Computed values

With r2SCAN+rVV10, we obtain for Be2C in No. 225 a net magnetic moment of 0.00 μB per atom.
Calculations on MnFe4Ga in No. 156 (double counting: fixed, bands: pbesol, kelvin: 600) with PBEsol+DMFT at 600 K with a fixed double counting, paramagnetic yield a paramagnet's gap by DMFT of 0.0 eV, a paramagnet's largest lasting local moment along one axis by DMFT of 2.94 μB and a largest instantaneous local moment along one axis by DMFT of 3.25 μB.
With r²SCAN, we obtain for YFeAl4 in No. 51 a largest spin moment within a sphere of 1.35 μB.
Calculations on BaAuZn2Sn in No. 107 with r²SCAN yield an elastic constant (C11) of 108 GPa, an elastic constant (C12) of 21.4 GPa, an elastic constant (C13) of 47.7 GPa, an elastic constant (C33) of 82.9 GPa, an elastic constant (C44) of 27.5 GPa and an elastic constant (C66) of 18.8 GPa.
With HSE06, we obtain for NaCeMnWO6 in No. 160 a computed least direct gap of 2.52 eV.
With r²SCAN, we obtain for Y6Pt2S in P21/c a mean Bader charge (Y) of 1.27 e, a mean Bader charge (Pt) of -2.96 e and a mean Bader charge (S) of -1.71 e.
With PBEsol, we obtain for CoNiCuSn2 in No. 156 (in the unit cell of CoNiCuAl2) a lowest optical phonon at the zone centre (negative if imaginary) of 134.6 cm⁻¹.
Calculations on Cu2FeAl in No. 123 with r²SCAN yield a permittivity at 633 nm (ε1) of -14 and a permittivity at 633 nm (ε2) of 31.
Calculations on C10H8N2S2 in No. 14 (at 4.5 GPa) with PET-MAD-S 1.6+D3(BJ) (machine-learned potential) yield a volume of 8.7 Å³ per atom. Experiment gives C10H8N2S2 (P21/c) at ambient pressure a volume of 10.94 Å³/atom (153 K, diffraction).
Calculations on La2Pt5Ge in No. 8 with r²SCAN yield a unscreened plasma energy of free electrons of 3.82 eV, a least unscreened plasma energy over polarisations of 2.64 eV, a lowest plasmon of 11.60 eV, a plasmonic quality −ε1/ε2 at 633 nm of 0.02, a sunlight absorbed by an opaque piece of 44 % and a daylight through a 10 nm film of 28 %.
With r²SCAN, we obtain for AgFe2S3 in No. 14 an elastic constant (C44) of 14.7 GPa, an elastic constant (C55) of 19.1 GPa, an elastic constant (C66) of 13.0 GPa, an elastic constant (C15) of -1.5 GPa, an elastic constant (C25) of -0.2 GPa and an elastic constant (C35) of 0.9 GPa.
With r²SCAN, we obtain for LiTlCdO3 in No. 11 an electron mass (at 10° from the normal to the ab plane) of 0.22 m_e, an electron mass (at 10° from a) of 0.26 m_e and an electron mass (along b) of 0.27 m_e.
With r²SCAN, we obtain for Ba2Au4In2Al in No. 139 a reflectance (450 nm) of 51 %, a reflectance (550 nm) of 55 %, a reflectance (633 nm) of 65 % and a reflectance (650 nm) of 66 %.
Calculations on BiPO4 in No. 63 with HSE06 yield a computed band gap of 5.23 eV. When BiPO4 (P21/c) is measured, the band gap is 4.49 eV (powder, diffuse reflectance).
Calculations on Ba3Mn2S6 in No. 139 (300 K) with r2SCAN+rVV10 yield a frequency below which heat is carried in 100 nm grains (50%) of 62 cm-1 and a frequency below which heat is carried in 100 nm grains (90%) of 215 cm-1.
Calculations on NiRuF6 in No. 148 with r2SCAN+U yield a vibrational free energy (50 K) of 57 meV/atom, a vibrational free energy (100 K) of 55 meV/atom, a vibrational free energy (200 K) of 44 meV/atom, a vibrational free energy (298 K) of 25 meV/atom, a vibrational free energy (600 K) of -71 meV/atom and a vibrational free energy (1000 K) of -255 meV/atom.
Calculations on YNb2O5N in No. 1 with r²SCAN yield an electron mass (at 12° from the normal to the bc plane) of 6.5 m_e, an electron mass (at 12° from b) of 12 m_e and an electron mass (at 2° from the normal to the ab plane) of 30 m_e.
With r²SCAN, we obtain for Cs2NpO4 in I4/mmm a mean electron effective mass of 2.30 electron masses.
Calculations on a film of Fm-3m calcium (110) on F-43m Li2AgSb (110) with r2SCAN+rVV10 yield a shortest distance across of 2.85 Å and an interface dipole of -0.963 eV.
Calculations on ordered Na0.5Li0.5F in No. 160 (temperature: 300) with Boltzmann equation in PET-MAD, on a structure that the potential relaxed and DFT didn't yield a mean width of the phonons, as a share of their frequency, at 300 K by the Boltzmann equation in a learned potential of 8.83 %.
With r²SCAN, we obtain for NbVFe2Sb2 in No. 6 an elastic constant (C46) of -0.6 GPa.
With r²SCAN, we obtain for Hf5Ti2In5 in C2/m a net magnetic moment of 0.00 μB per atom.
Calculations on Gd3ReO7 in No. 63 with r²SCAN (remark: has imaginary modes) yield a most imaginary phonon frequency of -81 cm-1 and a highest phonon frequency of 811 cm-1.
Calculations on NbPdGe in No. 62 with r²SCAN yield a states at the Fermi level of 0.56 per eV per atom.
Calculations on MgCdSi2P4 in No. 82 (-2.4% (001) biaxial strain) with HSE06 yield a lowest optical phonon at the zone centre (negative if imaginary) of 89.55 cm⁻¹.
With PBEsol on HSE06 bands+SOC, we obtain for LiScPtSi in No. 216 (+1% (001) biaxial strain) a hole mobility at 300 K (mean over directions) of 150.1 cm²/(V s), a hole mobility at 300 K (in the strained plane, on average) of 147.0 cm²/(V s) and a hole mobility at 300 K (normal to the strained plane) of 156.4 cm²/(V s).
Calculations on Ba2AtBrF2 in No. 99 with r2SCAN+rVV10 yield an electrons per atom (filled shells, Ba 5p) of 6.0, a band centre from the valence band top (filled shells, Ba 5p) of -11.36 eV, an electrons per atom (filled shells, At 6p) of 5.7, a band centre from the valence band top (filled shells, At 6p) of -0.74 eV, an electrons per atom (filled shells, Br 4p) of 5.8 and a band centre from the valence band top (filled shells, Br 4p) of -1.48 eV.
Calculations on a Zr substitutional on Sc in BiScO4 in No. 65 with r2SCAN with HSE06 band edges (remark: further charges may be stable) yield a transition level above valence band (+1/0) of 1.74 eV and a transition level below conduction band (+1/0) of 0.01 eV.
With rVV10, we obtain for TaGaSeCl4 in No. 5 (-3% axial strain in the [100] direction) a lowest optical phonon at the zone centre (negative if imaginary) of 28.58 cm⁻¹.
With r2SCAN+rVV10 with HSE06 band edges, we obtain for Li on Zn's site in Hg2ZnTe3 in Cc a transition level above valence band (0/-1) of 0.01 eV and a transition level below conduction band (0/-1) of 0.65 eV.
With r²SCAN, we obtain for rock-salt MgS in No. 225 a bulk modulus of 80 GPa. When it is measured, the bulk modulus is 78.9 GPa (powder, high-pressure equation of state).
With r2SCAN+rVV10, we obtain for BaAg2ZrS4 in No. 23 a shear modulus of 13.7 GPa, a Young's modulus of 37.0 GPa, a Poisson ratio of 0.35, a density of 4.81 g/cm³, a hydrostatic bulk modulus of 41.3 GPa and a universal anisotropy index of 0.71.